VMo$_{2}$ (space group I4/mmm) by PBEsol+DMFT → Sommerfeld coefficient γ 4.245 mJ/(mol K²)
cementite (Fe$_{3}$C) (space group Pnma) by PBEsol+DMFT → Sommerfeld coefficient γ 42.00 mJ/(mol K²); vs expt.: Sommerfeld coefficient 6.24 mJ/(mol K²)
PtNi5 (space group P2/m) by PBEsol+DMFT → Sommerfeld coefficient γ 87.36 mJ/(mol K²)
Ti$_{2}$CuAl$_{3}$ (space group R$\bar{3}$m), +2.25% biaxial (11$\bar{2}$0) strain at constant perpendicular cell length by PBEsol+DMFT → Sommerfeld coefficient γ 19.248 mJ/(mol K²)
Hf2VPt (space group P4/mmm) by PBEsol+DMFT → Sommerfeld coefficient γ 17.612 mJ/(mol K²)
Ta$_{3}$NbNi$_{2}$ (space group Fmm2) by PBEsol+DMFT → Sommerfeld coefficient γ 17.592 mJ/(mol K²)
NiAu2Zn (space group P4/mmm) by PBEsol+DMFT → Sommerfeld coefficient γ 3.924 mJ/(mol K²)
TaV$_{2}$ (space group Cmmm), +0.8% uniaxial strain parallel to [100] by PBEsol+DMFT → Sommerfeld coefficient γ 15.585 mJ/(mol K²)
Ni5PdGe3 (space group Amm2) by PBEsol+DMFT → Sommerfeld coefficient γ 7.155 mJ/(mol K²)
RuO$_{2}$ (space group Pa$\bar{3}$) by PBEsol+DMFT → Sommerfeld coefficient γ 9.126 mJ/(mol K²); vs expt.: RuO2 (P42/mnm): Sommerfeld coefficient 5.13 mJ/(mol K²) (from 1.1 to 10 K, from the heat capacity, on a single crystal)
CoPd$_{2}$Ge$_{8}$ (space group P$\bar{1}$) by PBEsol+DMFT → Sommerfeld coefficient γ 9.13 mJ/(mol K²)
VWFe$_{2}$(110) surface (space group P4/mmm), film thickness 3.9 Å by PBEsol+DMFT → Sommerfeld coefficient γ 18.288 mJ/(mol K²)
Ti$_{7}$AlN$_{2}$ (space group Fm$\bar{3}$m) by PBEsol+DMFT → Sommerfeld coefficient γ 44.27 mJ/(mol K²)
CdCoNiIn (space group F$\bar{4}$3m) by PBEsol+DMFT (remark: not the ground state) → Sommerfeld coefficient γ 16.060 mJ/(mol K²)
Mo$_{4}$IrCoSi$_{2}$ (space group P$\bar{4}$m2) by PBEsol+DMFT → Sommerfeld coefficient γ 23.840 mJ/(mol K²)
RhCo$_{3}$O (space group Pm$\bar{3}$m) by PBEsol+DMFT → Sommerfeld coefficient γ 81.35 mJ/(mol K²)